Simulation summary

[r²SCAN] Li₂Hg₈In₃ intermetallic (space group Cmmm, orthorhombic): energy of formation = -0.10 eV per atom
[r2SCAN+U+rVV10] Ni₁₄O₁₃F₂ (space group P3̄m1, trigonal): largest atomic moment = 1.69 μB, magnetisation = 0.00 T, lead of parallel spins over the best other order = -104 meV per magnetic atom
[r2SCAN+rVV10] La₈PTe₄S₃ (space group R3̄m, rhombohedral): shear modulus = 38.0 GPa, Young's modulus = 96.5 GPa, Poisson ratio = 0.27, density = 6.13 g/cm³, hydrostatic bulk modulus = 70.0 GPa, universal anisotropy index = 1.8
[PET-MAD-S 1.6+D3(BJ) (machine-learned potential)] C₁₀H₈Br₂Cl₂N₂Pt (space group P1̄, triclinic), at 4 GPa: volume = 10.8 Å³ per atom [experiment: C10H8Br2Cl2N2Pt (P-1) at ambient pressure: volume = 13.07 Å³/atom (150 K, diffraction)]